First-principles data

Calculations on Bi3CmRu4O14 (R-3m) with DFT-r2SCAN yield a zz component of the Bi electric-field-gradient tensor in its principal axis system of -11.8 ×10²¹ V/m², a ηQ(Bi) of 0.78, an absolute value of the nuclear quadrupole coupling constant of bismuth of 121 MHz and a max. NQR freq. (Bi) of 19.1 MHz. When ZnPtF6 (R-3) is measured, the volume is 12.37 Å³/atom (diffraction). Calculations on ZnPtF6 (R-3) with DFT-r2SCAN yield a cell volume per atom of 12.3 Å3/atom. With r2SCAN+U, we obtain for Sr2TiVO6 (C2/m) a number of electrons in occupied 3d states per Ti atom of 2.0, a VBM-referenced center of mass of the occupied Ti 3d partial DOS of -4.72 eV, a number of electrons in occupied 3d states per V atom of 2.9, a VBM-referenced center of mass of the occupied V 3d partial DOS of -4.05 eV, a number of electrons in occupied 2p states per O atom of 5.1 and a VBM-referenced center of mass of the occupied O 2p partial DOS of -3.74 eV. Calculations on BaRh2P4 (I4/mmm) with DFT-r2SCAN yield a modulus of rigidity (G) of 57.5 GPa, a Young's modulus of 149 GPa, a Poisson's ratio ν of 0.29, a volumetric mass density of 5.85 g/cm³, an inverse volume compressibility of 119 GPa and a universal elastic anisotropy index of 0.21. Calculations on Rh2NbAl (P4/mmm) with DFT-r2SCAN (remark: metallic, and in good metals electrons carry most of the heat) yield a carrier thermal conductivity LσT at room temperature calculated with PBEsol of 62 W m-1 K-1, a B/G of 2.00, a longitudinal speed of sound of 6.37 km/s, a speed of sound (transverse waves) of 3.49 km/s, an average sound velocity of 3.89 km/s, a Debye temperature of 475 K and a lower limit of lattice thermal conductivity of 1.3 W m-1 K-1. With DFT-r2SCAN, we obtain for YAuOSe (P2_1) a formation energy from the elements of -2.08 eV per atom. With sX-LDA, we obtain for the (100) BeCu2Br4 surface (I-42m) (14.0 Å film) a computed energy gap of 4.23 eV. With WC, we obtain for Ba2AuO4 (I4/mmm) a computed energy gap of 0.00 eV. Calculations on fluorine at the oxygen position in GaNbO4 (C2/m) (site 4i at 0.14 0 0.02, in the growth that favours it most) with r2SCAN with HSE06 band edges (remark: further charges may be stable) yield a ΔEf(q = +1) with the Fermi energy at the VBM of -3.14 eV and a ΔEf(q = -1) with the Fermi energy at the VBM of 6.84 eV. Calculations on NbWPd (P4/nmm) with DFT-r2SCAN yield an absorptive part ε2 of the interband dielectric function averaged from 800 to 2500 nm of 33. With r2SCAN+rVV10 shifted to the HSE06 gap, we obtain for Cs3BaCd2Cl9 (P-3m1) a long-wavelength limit of the optical refractive index n∞ of 1.71, a high-frequency dielectric constant ε∞ of 2.93, a real refractive index (589 nm) of 1.74, a long-wavelength birefringence of 0.005, a birefringence at 589 nm of 0.006 and an Abbe number of 38. With DFT-r2SCAN, we obtain for Mn2TiGa (Fm-3m) a logarithmic volume derivative of the magnetic moment of 1.22 and an inverse volume compressibility of 85.5 GPa. With DFT-PBEsol, we obtain for Cs2Al2As2S (C2/m) a transverse wave speed cT in a polycrystalline solid of 2.124 km/s and a Debye temperature derived from elastic moduli of 228.6 K. Calculations on Nb6RhAu (Pm-3) with DFT-r2SCAN yield a formation energy from the elements of -0.23 eV per atom. Calculations on Cu3O2(SO4) (P21) with r2SCAN+U yield a largest spin magnetic moment in an atom-centered sphere of 0.64 μ_B and a stabilization energy of the best altermagnetic state over the best competing magnetic state of -1.2 meV per magnetic atom. Calculations on CdMg2Se2Te (Cmc2_1) with SOGGA11-X yield a computed minimum vertical band gap of 4.538 eV. With PET-OMat-S (machine-learned potential), we obtain for ordered BaSrTiTe3.5Se0.5 (P1) (remark: doubtful: the cell and its end members may not have kept one structure) an excess enthalpy over a mechanical mixture of P21/m BaSrTiSe4 and P21/m BaSrTiTe4 of -2.616 meV atom⁻¹. Calculations on the interface of GaSb0.8125As0.1875 with Ga0.6875In0.3125As, strained to In0.375Al0.625As (001) with HSE06+SOC yield a conduction band step from GaSb0.8125As0.1875 to Ga0.6875In0.3125As of -0.678 eV, a valence band step from Ga0.6875In0.3125As to GaSb0.8125As0.1875 of 0.723 eV, a computed band gap of GaSb0.8125As0.1875 of 0.673 eV and a computed band gap of Ga0.6875In0.3125As of 0.719 eV. Calculations on Ca2Au7Ga (P-4m2) with DFT-r2SCAN yield a plasma energy ħω_p of 4.50 eV, a √⟨v_F²⟩ of 7.63 ×10⁵ m/s, a λ × ρ0 of 19.4 ×10⁻¹⁶ Ω m², a lowest plasma frequency ωp of 4.41 eV, a ħω_p (max) of 4.68 eV and a resistivity scaling figure of merit ρλ for the best axis of 17.6 ×10⁻¹⁶ Ω m². With r2SCAN+U, we obtain for NaUGeO5 (C2/c) a zz component of the Na electric-field-gradient tensor in its principal axis system of 1.37 ×10²¹ V/m², a ηQ(Na) of 0.68, an absolute value of the nuclear quadrupole coupling constant of sodium of 3.45 MHz, a max. NQR freq. (Na) of 1.85 MHz, a zz component of the Ge electric-field-gradient tensor in its principal axis system of -2.00 ×10²¹ V/m² and a ηQ(Ge) of 0.91. With B1WC, we obtain for TiSn2S3Se3 (P3m1) a computed energy gap of 1.02 eV. With B1WC, we obtain for Se3S (C2) (C2 order with 50% unlike pairs) a computed energy gap of 2.38 eV. With r2SCAN+rVV10, we obtain for R-3m BaTiF6(11-20) on R-3c Ga2O3(0001) an interfacial work of separation of 0.491 J/m², a shortest nearest-neighbour distance across the interface of 1.99 Å and an interface dipole Δ of -0.759 eV. With DFT-r2SCAN, we obtain for TiTaMn2 (Fm-3m) a number of electrons in occupied 3d states per Ti atom of 2.9, a barycentre of the filled part of the Ti 3d band referenced to the Fermi energy of -1.81 eV, a number of electrons in occupied 5d states per Ta atom of 4.1, a barycentre of the filled part of the Ta 5d band referenced to the Fermi energy of -2.37 eV, a number of electrons in occupied 3d states per Mn atom of 6.0 and a barycentre of the filled part of the Mn 3d band referenced to the Fermi energy of -1.53 eV.